First-principles data

Compound & Space group & System & observed & Theory & Remark & Result \\
\hline
Ba2P2Se6 & P21/c & - & - & r2SCAN+rVV10 & - & maximum n⁷p²/(ρv) for Brillouin scattering 2419.5 10⁻⁹ m² s/kg; pressure coefficient of the mean refractive index 56.87 10⁻³ per GPa; highest photoelastic stress coefficient 39.66 per TPa; highest AO figure of merit for longitudinal acoustic waves 152.6 10⁻¹⁵ s³/kg \\
CrOBr2 & Immm & - & - & r2SCAN+rVV10 & - & ΔH_f -1.2 eV atom⁻¹ \\
alpha-B & R-3m & -0.8% biaxial strain in the (10-10) plane & unstrained B (β-rhombohedral, R-3m): hole mass 1.8 m_e & DFT-LDA & - & hole effective mass (harmonic mean over directions) 0.286 m0 \\
ordered IrGe0.5Si0.5 & P21 & - & - & SevenNet-l3i5 (machine-learned potential) & - & ΔH_f -0.4 eV atom⁻¹ \\
lithium calcium tantalum sulfide LiCaTaS4 & I-4 & - & - & r2SCANh & - & calculated electronic band gap 2.5 eV \\
ordered Mg0.5Zn0.5O & R-3m & +2% biaxial strain in the (0001) plane & Mg0.5Zn0.5O (alloy): band gap 4.5 eV (film, metastable solid solution) & revPBE+D3(BJ) & - & calculated electronic band gap 2.3 eV \\
zinc-blende AlAs & F-43m & -1.6% biaxial strain in the (110) plane & unstrained AlAs (zincblende, F-43m): electron mass 0.35 m_e (X minimum) & PBE+D4 & doubtful: the result may have an error that comes from the set-up or the analysis & effective mass of electrons 0.33 m0 \\
PtB & R-3m & - & - & GGA-PBE & - & magnetic moment 0.0 μB per atom \\
intermetallic TiTa6W & R3m & pair: Ta Ti & - & a learned potential, in random cells that it relaxed and DFT didn't & - & ordering energy from a machine-learned potential -5 meV/atom \\
NaCl-type BaSe & - & -0.5% uniaxial strain along [110] & - & GGA-PBEsol & - & lowest zone-center optical phonon frequency (negative if imaginary) 107.1 cm-1; mean phonon thermal conductivity κ_ph at a temperature of 300 K 8.343 W/m·K; mean phonon thermal conductivity κ_ph at 300 K, excluding phonon-isotope scattering 8.566 W/m·K \\
L10 TiAl & - & -3% biaxial strain in the (001) plane & - & GGA-PBEsol & - & electronic density of states near the Fermi level (within about 0.2 eV) 0.928 states/eV per atom; mean carrier speed at the Fermi energy 3.755 10⁵ m/s; directionally averaged bare plasma frequency 5.275 eV; intraband plasma energy for polarisation parallel to the basal plane 5.427 eV; intraband plasma frequency ω_p (E ∥ c) 4.957 eV; direction-averaged resistivity scaling figure of merit (ρ_0λ) 7.976 10⁻¹⁶ Ω m² \\
antifluorite Na2O & - & at 15 GPa & Na2O (Fm-3m) at ambient pressure: density 2.36 g/cm³; Na2O (fluorite, Fm-3m) at ambient pressure: a = 5.55 Å (X-ray diffraction) & GGA-PBEsol & - & cell length a 5.185 Å; crystal density 2.954 g cm⁻³; avg. NN distance r_NN 2.245 Å; shortest bond length from Na to its first coordination sphere 2.245 Å; longest Na–neighbour distance in the first coordination sphere 2.245 Å; (V − V_0)/V_0 -18.03 % \\
La3LuHf4O14 & R-3m & - & - & r2SCANh & - & calculated electronic band gap 5.2 eV \\
intermetallic Rb3Bi & P63/mmc & - & - & HSE & - & calculated electronic band gap 0.2 eV \\
intermetallic Lu2Os & I4/mmm & - & - & GGA-PBE & - & ΔH_f -0.3 eV atom⁻¹ \\
intermetallic YHg & Pm-3m & (110) surface plane, 15.6 Å film & - & WC & - & electronic density of states near the Fermi level (within about 0.2 eV) 1.152 states/eV per atom \\
sodium rhodium silicide NaRh2Si2 & I4/mmm & - & - & GGA-PBEsol & - & e-ph-limited resistivity at 300 K, minimised over current direction 14.59 micro-ohm cm; maximum-to-minimum directional resistivity ratio 1.45; phonon contribution to the electrical resistivity at 77 K (Ziman formula) 2.53 micro-ohm cm; phonon-limited temperature coefficient of resistivity α (300 K) 0.39 % per K; Drude relaxation time at 300 K 14.1 fs; unscreened plasma energy ħω_p calculated with the PBEsol functional 4.33 eV \\
bismuth aluminum iodide Bi4Al3I13 & Cm & - & - & HSE & - & calculated minimum direct energy gap 1.78 eV \\
Sn3GeSi2N8 & Pm & - & - & RPBE & doubtful & hole effective mass (harmonic mean over directions) 1.614 m0 \\
calcium yttrium iridium germanide CaYIr4Ge4 & P4/mmm & - & - & r²SCAN & - & average volume per atom 18 Å³ per atom \\
Ca3Sb2I6 & R-3m & - & - & optB86b-vdW & - & average volume per atom 39 Å³ per atom \\
intermetallic TiNb & Pm-3m & - & - & r²SCAN & - & electronic density of states near the Fermi level (within about 0.2 eV) 1.952 states/eV per atom; mean carrier speed at the Fermi energy 3.917 10⁵ m/s; directionally averaged bare plasma frequency 7.638 eV; direction-averaged resistivity scaling figure of merit (ρ_0λ) 3.997 10⁻¹⁶ Ω m² \\
Ta & Im-3m & at 4 GPa & Ta (Im-3m) at ambient pressure: volume 18.06 Å³/atom (diffraction) & GGA-PBE & - & average volume per atom 18 Å³ per atom \\
WGeSi & I4mm & - & - & AM05 & - & electronic density of states near the Fermi level (within about 0.2 eV) 0.163 states/eV per atom; mean carrier speed at the Fermi energy 5.011 10⁵ m/s \\